Calculated properties

compound, space group, system, theory, remark, result, experimental value
LaMnO₆RuSr, "Pc, no. 7", -, r2SCAN+U, -, magnetic moment 0.20 μB/atom, -
Fe-Pt-Cu compound FePt₂Cu₃, "Fddd, no. 70", -, DFT (r2SCAN), -, magnetisation μ0M 0.52 T; spin polarization at EF -38 %, -
Sr-Au compound SrAu₂, "I4₁/amd, no. 141", -, DFT (r2SCAN), -, density of states at the Fermi level 0.34 per eV per atom, -
Zr-Ti-Rh compound ZrTiRh, "P4/nmm, no. 129", -, hybrid DFT (HSE06), -, computed Eg 0.00 eV, -
double perovskite Ca₂CoO₆Te, -, -, r2SCAN+U, -, stiffness coefficient c11 231 GPa; stiffness coefficient c12 100 GPa; stiffness coefficient c13 106 GPa; stiffness coefficient c22 238 GPa; stiffness coefficient c23 110 GPa; stiffness coefficient c33 224 GPa, -
yttrium rhodium antimonide (Y₂RhSb), "P2₁/m, no. 11", -, DFT (r2SCAN), -, cell volume per atom 24.6 A^3/atom, -
Sr-Pd-Zn compound SrPdZn, "P-6m2, no. 187", -, DFT (r2SCAN), -, Sr 4d partial density of states at the Fermi level per eV per Sr atom 0.41; Pd 4d partial density of states at the Fermi level per eV per Pd atom 0.12; Zn 3d partial density of states at the Fermi level per eV per Zn atom 0.006, -
MgAg12In6, R-3, -, DFT (r2SCAN), -, formation enthalpy -0.03 eV/atom, -
lanthanum gold silicide (LaAu₂Si₂), "I4/mmm, no. 139", -, DFT (r2SCAN), -, electron-phonon coupling strength 0.35; proportion of the total e-ph coupling strength λ carried by the three lowest-lying branches 30 %; superconducting transition temperature 0.00 K; anisotropic Tc 0.00 K; phonon-enhanced Sommerfeld coefficient 4.2 mJ/(K² mol of formula units); DOS at EF summed over both spin channels 0.26 per eV per atom, -
yttrium indium fluoride (YInF₆), "Fm-3m, no. 225", free carriers (electrons), HSE06 + spin-orbit coupling, -, thermopower S with 1e+18 carriers/cm³ at room temperature -438 uV/K; thermopower S with 1e+19 carriers/cm³ at room temperature -244 uV/K; thermopower S with 1e+20 carriers/cm³ at room temperature -86 uV/K; thermopower S with 1e+21 carriers/cm³ at room temperature -20 uV/K, -
barium bismuth sulfide (Ba₂Bi₂S₅), "C2/m, no. 12", -, r2SCAN+rVV10, -, E above hull 90 meV atom⁻¹; cohesive energy of the solid 4.07 eV/atom; mass per unit volume 5.27 g cm⁻³; heat of formation with spin-orbit effects included -1.222 eV/atom, -
zinc beryllium selenide (ZnBe₃Se₄), "P-43m, no. 215", -, DFT (r2SCAN), -, index of refraction 2.403, -
cobalt aluminum oxide (CoAlO₃), "R-3, no. 148", "(01-12) facet, nonmagnetic calculation", DFT (r2SCAN), -, surface ionisation energy 5.74 eV, -
La₄SbSe₂Sn, "P2/m, no. 10", -, r2SCAN+rVV10, -, interband ε2 at 0.5 eV 2.9; interband ε2 at 0.75 eV 3.6; interband ε2 at 1 eV 7.2; interband ε2 at 1.25 eV 9.0; interband ε2 at 1.5 eV 8.6; interband ε2 at 2 eV 7.7, -
lanthanum manganese oxide (LaMnO₃), "P6₃/mmc, no. 194", -, r2SCAN+U, -, absolute value of the nuclear quadrupole coupling constant of manganese 57.5 MHz; highest-frequency Mn NQR line 17.2 MHz, -
AsBa₂PbSb, "P2₁/m, no. 11", -, r2SCAN+rVV10, -, number of electrons in occupied 5p states per Ba atom 6.0; occupied Ba 5p band center relative to the valence band maximum -13.60 eV; number of electrons in occupied 6s states per Pb atom 1.7; occupied Pb 6s band center relative to the valence band maximum -8.59 eV; number of electrons in occupied 6p states per Pb atom 2.6; number of electrons in occupied 5s states per Sb atom 1.7, -
CrGeS₃, "R-3, no. 148", -, r2SCAN+rVV10, -, computed Eg 1.78 eV, -
Li5Mn2P3O6, P2, -, hybrid DFT (HSE06), -, maximum local moment m_max 4.20 Bohr magnetons; magnetisation μ0M 0.00 T; ferromagnetic stabilization energy relative to the lowest competing magnetic order -337 meV per magnetic atom, -
C₁₄H₁₄BrN, "P-1, no. 2", -, r2SCAN+rVV10, -, number of electrons in occupied 4p states per Br atom 5.0; occupied Br 4p band center relative to the valence band maximum -2.43 eV, -
Cu2CdPbSTe3, Cm, on the lattice of Cu2CdGeSTe3, DFT (r2SCAN), -, lowest optical phonon frequency at Γ (imaginary shown as negative) 30.77 1/cm, -
trirutile F₆Fe₂Li, "P4₂nm, no. 102", -, r2SCAN+U, -, antiferromagnetic ordering temperature 97 K; magnetic transition temperature (MFA) 157 K; Weiss temperature -129 K; magnon energy bandwidth 21 meV; maximum spin wave speed c_max 5.4 km s⁻¹; min. magnon speed 3.2 km s⁻¹, "Néel temperature = 105 K (by neutron diffraction, on a powder)"
O₅SiTm₂, "P2₁/c, no. 14", temp. 600 K, DFT (r2SCAN), -, frequency at 50% cumulative lattice thermal conductivity 52 1/cm; frequency at 90% cumulative lattice thermal conductivity 257 1/cm, -
Fe-Rh-Zn-Cd compound FeRh₄ZnCd₂, "P4/mmm, no. 123", -, DFT (PBEsol), not the ground state, elastic tensor component C44 87.98 GPa; isotropic Poisson ratio (VRH) 0.365; isotropic aggregate VP 4.885 km s⁻¹; polycrystalline transverse sound velocity 2.251 km s⁻¹; Debye temperature from elastic constants 309.5 K, -
lanthanum molybdenum arsenide (La₃MoAs₅), "Pcca, no. 54", -, r2SCAN+rVV10, -, computed Eg 0.00 eV, -